Computed values

C15H9Cl2NO3 in P-1; r²SCAN+rVV10; formation energy from the elements: -0.08 eV/atom
Ca2Al3Ga5 in C222; DFT-LDA (remark: doubtful: it includes the strain energy of another functional's geometry); formation energy from the elements: -0.39 eV/atom
ZrCuAl5 in P4/mmm; rVV10; formation energy from the elements: -0.27 eV/atom
Ni0.083Ca0.917Nb2O6 in Pbcn, random alloy; r²SCAN+U; formation energy from the elements: -3.17 eV/atom
CaMgCu4Si2Se6Te2 in Cm; LAK (remark: doubtful: it includes the strain energy of another functional's geometry); formation energy from the elements: -0.61 eV/atom
ScFeC2 in P4/nmm; DFT (r2SCAN); formation energy from the elements: -0.29 eV/atom
K3Cu2PdBr9 in P-3m1; r²SCAN+rVV10; formation energy from the elements: -1.03 eV/atom
C14H12Fe2N2O6 in P21/c; r²SCAN+rVV10; formation energy from the elements: -0.27 eV/atom
InRh4S8 in F-43m; DFT (r2SCAN); formation energy from the elements: -0.59 eV/atom
EuZnPH in P63mc; DFT (r2SCAN); formation energy from the elements: -0.86 eV/atom
Sr2La3CoFe4O15 in R3m; r²SCAN+U; formation energy from the elements: -2.53 eV/atom
stannite Cu2CdGeTe4; r²SCAN+rVV10; formation energy from the elements: -0.20 eV/atom
BiGeSbO6 in P312; DFT (r2SCAN); formation energy from the elements: -1.61 eV/atom
KLiMg3O4 in Cm; MACE-MPA-0+D3(BJ) (machine-learned potential); formation energy from the elements: -2.46 eV/atom
ZrNbSi2 in P-1; DFT (r2SCAN); formation energy from the elements: -0.74 eV/atom
HgGa2Se2 in P-6m2; r²SCAN+rVV10; formation energy from the elements: -0.50 eV/atom
monocalcium aluminate in P6322; DFT (r2SCAN); formation energy from the elements: -3.20 eV/atom; vs measured: CaAl2O4 (orthorhombic): formation enthalpy = -2326 kJ/mol, or -3.444 eV/atom
thorium oxysulfide in P4/nmm; BEEF-vdW; formation energy from the elements: -3.08 eV/atom
chalcopyrite CuInS2 in I-42d; AM05; formation energy from the elements: -0.46 eV/atom; vs measured: formation enthalpy = -221.7 kJ/mol, or -0.5744 eV/atom
Zn2GeO4 in R-3; DFT (r2SCAN); formation energy from the elements: -1.75 eV/atom
Ti5Nb in P6/mmm; DFT (r2SCAN); formation energy from the elements: 0.04 eV/atom
BaLaF5 in C2/c; r²SCAN+SOC; formation energy from the elements: -4.36 eV/atom
Pr2Zn2Al4SiGe in Amm2; DFT (PBEsol); formation energy from the elements: -0.44 eV/atom
BaCeNi2As2 in P-3m1; DFT (r2SCAN); formation energy from the elements: -1.01 eV/atom